Calculations on I1 Si1 Y1 (P3̄m1) with DFT-PBE yield a ρ of 4.46 g/cm³, an E_compound − E_competing phases of 4 meV per atom, a cohesive energy of 4.40 eV atom⁻¹ and a DOS(EF) of 0.27 per eV per atom. Calculations on lithium aluminum diselenide (Pna2₁) with DD-r²SCANH with spin-orbit coupling yield a calculated energy gap of 4.92 eV. Experiment gives it a band gap of 3.6 eV (powder, optical band gap). Calculations on Sn3Si5 (P-4m2) with DFT (LDA) (remark: doubtful: the gap is so narrow that the bands may be inverted) yield a reciprocal of the direction-averaged inverse hole effective mass of 0.148 mₑ. Calculations on CaSnN2 (R-3m) with DFT-HSE06 yield a net magnetic moment μ of 0.00 Bohr magnetons per atom. With r²SCAN+rVV10, we obtain for C1 I4 Y3 (P2₁/m) a calculated energy gap of 0.00 eV. With DFT-PBEsol, we obtain for C1 N1 Nb1 Ta1 (P3m1) a B0 of 319 GPa. Calculations on Cd1 Na2 Se2 (Ibam) with DFT-PBEsol yield a ΔHf of -0.85 eV atom⁻¹. With DFT-r2SCAN, we obtain for Mo1 Ni1 (P2₁/m) a B0 of 258 GPa. With DFT-HSE06, we obtain for Cs1 Lu1 O2 (P3̄m1) a calculated energy gap of 3.97 eV. Calculations on Al1 Ga3 K4 O16 Si4 (I4̄) with DFT-PBEsol yield a max. thickness-shear k² of 13.9 %, a largest transverse piezoelectric stress coefficient e31,f of a film clamped in plane of 0.76 C m⁻² and a largest ratio of the squared effective piezoelectric coefficient e31,f to the absolute permittivity of 8.9 GPa. With DFT-r2SCAN, we obtain for ZrV2O7 (Pnnm) (remark: without LO-TO splitting) a maximum zone-center phonon frequency (no LO-TO splitting) of 1052 cm-1. Experiment gives ZrV2O7 (Pa-3) a highest zone-centre phonon of 1023 cm⁻¹ (powder, 295 K, Raman). Calculations on CsAlO2 (Fd-3m) with DFT-PBE yield a ρ of 4.61 g/cm³, an E_compound − E_competing phases of -157 meV per atom and a cohesive energy of 5.09 eV atom⁻¹.